r²SCAN gives rhombohedral YMgPd₄Ga₂ (R3̄m, rhombohedral) an average volume per atom of 16.7 Å³ per atom.
r²SCAN gives tetragonal Ti₃Fe₂Pd (P4/mmm, tetragonal) ((001) biaxial strain, ε = +1%) an average volume per atom of 13.8 Å³ per atom.
r²SCAN predicts that orthorhombic SrGe (Cmcm, orthorhombic) has an average volume per atom of 28.9 Å³ per atom.
PBEsol gives orthorhombic ordered AlP₀.₇₅As₀.₂₅ (Amm2, orthorhombic) ((010) biaxial strain, ε = -3%) an average volume per atom of 20.2 Å³ per atom.
r²SCAN gives Ta3Fe7NiPt (P3m1) an average volume per atom of 13.1 Å³ per atom.
r²SCAN predicts that tetragonal Y₂Pt₂In (P4/mbm, tetragonal) has an average volume per atom of 22.0 Å³ per atom.
EAM (force field) predicts that cubic WPd₃ (Pm3̄n, cubic) has an average volume per atom of 16.0 Å³ per atom.
PBEsol gives CaC2 (P-1) an average volume per atom of 15.5 Å³ per atom. In experiments on it, the volume is 16.32 Å³/atom (diffraction).